DFT results

Pd2GaTe (P21/c)
functional: r²SCAN
Drude plasma energy ħΩ_p: 3.46 eV
rms electron group velocity at EF: 5.22 ×10⁵ m/s
resistivity–mean free path product (ρλ): 22.5 ×10⁻¹⁶ Ω m²
plasma frequency along the direction where it is lowest: 2.62 eV
largest principal plasma frequency: 4.21 eV
resistivity × MFP along the best axis: 15.3 ×10⁻¹⁶ Ω m²

cubic MnF3 (Pm-3m)
functional: HSE06
magnetic moment: 1.00 μB/atom

cubic ScRuPdSn (F-43m)
functional: r²SCAN
first-neighbor distance r(Ru–Sn): 2.79 Å
first-neighbor distance r(Sc–Pd): 2.79 Å
first-neighbor distance r(Sc–Ru): 2.79 Å

orthorhombic SrCa3Pd (Pmn21)
functional: r2SCAN+rVV10
formation energy per atom: -0.28 eV/atom

tetragonal RbKNa2Se2 (P4mm)
functional: r2SCAN+D4
mean clamped-ion dielectric constant: 3.544
long-wavelength index of refraction (isotropic average): 1.883
birefringence (ne − no): -0.003

monoclinic CaCuV2O7 (P2/c)
functional: r2SCAN+U
cell volume per atom: 13.8 Å3/atom
experiment: volume = 13.67 Å³/atom (diffraction)

rhombohedral AgInS2 (R-3m), V_{S}
functional: r2SCAN with HSE06 band edges
remark: further charges may be stable
transition level ε(+/2+) measured from the VBM: 0.87 eV
transition level ε(+/2+) measured down from the CBM: 0.04 eV
transition level ε(0/+) measured from the VBM: 0.87 eV
donor ionization energy (0/+): 0.04 eV

monoclinic BaMgIn (C2/m)
functional: r²SCAN
distance between nearest indium atoms: 2.95 Å
first-neighbor distance r(Mg–In): 3.05 Å
first-neighbor distance r(Ba–Mg): 3.60 Å

CoNiGe (Pnma)
functional: r²SCAN
average partial charge on cobalt by Bader partitioning: -0.03 e
average partial charge on nickel by Bader partitioning: -0.06 e
average partial charge on germanium by Bader partitioning: 0.08 e

orthorhombic Sr2Al2O5 (Ima2)
functional: r2SCAN, of the electrons alone, at long wavelengths
refraction index: 1.814
refractive index anisotropy (Δn): 0.021

triclinic CsHg2MnBr8 (P-1)
functional: r2SCAN+U+rVV10
local magnetic moment on Mn: 3.97 Bohr magnetons

monoclinic Rb2Ac2HfS6 (C2/m)
functional: r2SCAN+rVV10
energy above hull (E_hull): 73 meV atom⁻¹
cohesive energy: 5.17 eV/atom
volumetric mass density: 4.71 g cm⁻³
formation energy E_f calculated with spin–orbit coupling (SOC): -2.037 eV/atom

hexagonal Ti5FeSb3 (P63/mcm)
functional: r²SCAN
per-atom electron population of the occupied Ti(3d) states: 3.1
occupied Ti 3d band centre relative to EF: -1.70 eV
per-atom electron population of the occupied Fe(3d) states: 6.7
occupied Fe 3d band centre relative to EF: -2.50 eV
per-atom electron population of the occupied Sb(5s) states: 1.5
occupied Sb 5s band centre relative to EF: -10.55 eV

monoclinic Zn2Te3O8 (C2/c)
functional: B3LYP
remark: it relaxed far from the starting structure
calculated E_gap: 5.17 eV
experiment: band gap = 3.75 eV (single crystal, optical absorption)

tetragonal BaCuSi2O6 (I4/mmm)
functional: r²SCAN
calculated smallest direct band-gap energy Eg,dir: 2.00 eV

tetragonal Sc5ZnGa4 (P4/mmm)
functional: r²SCAN
modulus of rigidity: 42.2 GPa
modulus of elasticity: 108 GPa
Poisson coefficient: 0.29
volumetric mass density: 5.09 g cm⁻³
inverse volume compressibility: 84.2 GPa
Ranganathan–Ostoja-Starzewski anisotropy index: 3.7

VOCl2 (C2/m), on the lattice of NbOCl2
functional: HSE06
magnetic moment: 0.25 μB/atom

rhombohedral Sc2(CN2)3 (R-3c), Li_{i}
functional: r2SCAN with HSE06 band edges
remark: further charges may be stable
transition level ε(0/+) measured from the VBM: 4.06 eV
donor ionization energy (0/+): 0.61 eV

trigonal BaCa2Sb2 (P-3m1)
functional: r2SCAN and r2SCAN+rVV10
highest polar LO phonon frequency: 206 cm-1

triclinic Ba4La3F17 (P1), F_{i}
functional: r2SCAN with HSE06 band edges
ZPL position for electron capture by a center of charge 0: 7.21 eV
relaxation energy E_rel (electron capture, initial charge 0): 2.79 eV
average phonon energy ⟨ħω⟩ for electron trapping at a defect of charge 0: 56 meV
S (Huang–Rhys, lower bound) for e⁻ capture at q = 0: 50.2
classical NMP barrier (e⁻ capture, initial charge state 0): 1.75 eV
peak photon energy emitted if electron capture by the 0 charge state is radiative: 4.42 eV

Mn2CoAl (F-43m), (110) surface, ending in Mn2CoAl over Mn2CoAl
functional: r²SCAN
mean tensile surface stress (τ11 + τ22)/2: 0.3 N/m

rhombohedral La2MnSn (R3m)
functional: PET-OMat-S (machine-learned potential)
remark: not the ground state; without LO-TO splitting
ω_max(Γ): 188 cm-1

Cs3GaSb2 (Immm), temperature: 300
functional: Boltzmann equation in PET-MAD, on a structure that the potential relaxed and DFT didn't
mean LTC at 300 K (phonon Boltzmann equation, machine-learned force field): 0.27 W/mK
largest eigenvalue of the κl tensor at 300 K (MLIP + BTE): 0.32 W/mK
lowest directional lattice thermal conductivity at 300 K from the Boltzmann transport equation with a machine-learning interatomic potential: 0.20 W/mK
max-to-min anisotropy ratio of the phonon thermal conductivity at 300 K from BTE calculations with a machine-learned force field: 1.60
κL,avg (300 K, isotopically pure, BTE, MLIP): 0.28 W/mK
average fractional linewidth Γ/ω at T = 300 K from the phonon BTE with an ML potential: 5.90 %

cubic BaSrBi (F-43m)
functional: r2SCAN+rVV10
C_abs/V of a small sphere in water (400–700 nm): 7.3 μm²/μm³
C_abs/V of a small sphere in water (700–1350 nm): 7.3 μm²/μm³

HfTe (P63/mmc)
functional: r²SCAN
cell volume per atom: 23.3 Å3/atom

rhombohedral KNdS2 (R-3m), P_{S}, under the most favorable growth conditions for the defect
functional: r2SCAN+rVV10 with HSE06 band edges
remark: further charges may be stable
defect formation energy E^f for a mid-gap Fermi level: 1.39 eV

LaZnSn (P63/mmc), Ba substituting for La (site 1 of 2), 1 in 12
functional: MACE-MPA-0 (machine-learned potential)
substitutional energy: 0.58 eV

TlCdCl3 (Pnma)
functional: r2SCAN+rVV10
C44: 13.3 GPa
C55: 11.2 GPa
C66: 19.2 GPa

cubic SrMgCu4 (F-43m)
functional: r²SCAN
modulus of rigidity: 21.2 GPa
modulus of elasticity: 58.1 GPa
Poisson coefficient: 0.37
volumetric mass density: 6.13 g cm⁻³
inverse volume compressibility: 74.1 GPa
Ranganathan–Ostoja-Starzewski anisotropy index: 0.01

MgO, Ga_{Mg}–N_{O} center
functional: HSE06
remark: Ga_Mg–N_O(+4) may not be converged
association energy for Ga_{Mg}[+] + N_{O}[3+] -> (Ga_{Mg}-N_{O})[4+] (energy cost of separating the pair): -0.75 eV

tetragonal LaRu2Sb2 (P4/nmm)
functional: r²SCAN
Re(ε) at 633 nm: -1.2
dielectric loss factor ε″ at 633 nm wavelength: 17

Ga3Al2P2Sb3 (Cm)
functional: r²SCAN
formation energy per atom: -0.36 eV/atom